r²SCAN, harmonic gives wurtzite InP a lowest zone-centre optical mode frequency calculated with r2SCAN (negative if imaginary) of 54 1/cm, a largest vibrational wavenumber at the Brillouin-zone centre (r2SCAN, LO shift omitted) of 332 1/cm, a r2SCAN frequency of the softest cell-doubling mode (imaginary shown as negative) of 46 1/cm, a phonon ω_min (r2SCAN, negative if imaginary, else 0) of 0 1/cm, a largest phonon wavenumber at the r2SCAN level of 341 1/cm and a ⟨ωph⟩ (r2SCAN) of 205 1/cm. In the lab, InP (zinc blende (B3), F-43m) shows a highest zone-centre phonon of 306.9 cm⁻¹ (confocal micro-Raman).
PBEsol predicts that LaCuAl4Ge2 (P4/mmm, #123) has a mass per unit volume of 5.12 g cm⁻³ and a N(EF) of 0.31 per eV per atom.
r²SCAN gives BaHf2S4 (P2/m, #10) a mass per unit volume of 6.01 g cm⁻³, a cohesive energy of 5.72 eV atom⁻¹ and a N(EF) of 0.363 per eV per atom.
r²SCAN predicts that ZnFe2O4 (R3m) has a net spin moment of 0.71 Bohr magnetons per atom.
r²SCAN+rVV10 gives ordered EuI1.5Br0.5 (P21/m, #11) a largest atom-resolved magnetic moment of 6.92 Bohr magnetons, a magnetization of 0.79 T and a min(E_non-FM) − EFM of 1 meV per magnetic atom.
r²SCAN gives NaTlMnO4 (P-3m1, #164) a calculated band gap of 0.00 eV.
PBE predicts that Ge_Si× (site 4 of 5) in SnSi5Ge6 (Pm, #6) (cell size N_atoms = 24) has a calculated ε(lowest unoccupied) − ε(highest occupied) of 0.172 eV and a calculated largest eigenvalue gap in the neighborhood of the Fermi level of 0.265 eV.
HSE06 gives YBiTe3 (P3m1, #156) a calculated band gap of 1.38 eV.
r²SCAN gives B2O3 (Cc, #9) a mass per unit volume of 2.18 g cm⁻³, an energy relative to competing phases of 38 meV per atom and a cohesive energy of 6.69 eV atom⁻¹. Measurements on B2O3 (amorphous, glass) find a density of 1.83 g/cm³ (water-free reference density). Measurements on B2O3 (phase not stated) find a cohesive energy of 3145.7 kJ/mol, or 6.5206 eV per atom (298.15 K, enthalpy of atomisation at 298 K).
LDA predicts that SrCd2Si2 (I4/mmm, #139) has a D(E) averaged from about 0.2 eV below to about 0.2 eV above EF of 0.279 states/eV per atom.
PBE0 gives calcite-type MgCO3 a calculated band gap of 7.97 eV.
PBEsol gives TiAgIr2 (P4/mmm, #123) (lattice parameters set to TiAgAl2 values) a lowest Γ-point phonon frequency excluding acoustic modes (imaginary reported as negative) of 31.24 1/cm, a phonon contribution to the basal-plane electrical resistivity at 300 K of 42.47 μΩ-cm, a phonon-limited resistivity along the c axis at 300 K of 61.97 μΩ-cm, an electron-phonon interaction constant lambda of 0.578 and a mean free path of electrons at 300 K of 2.781 nm.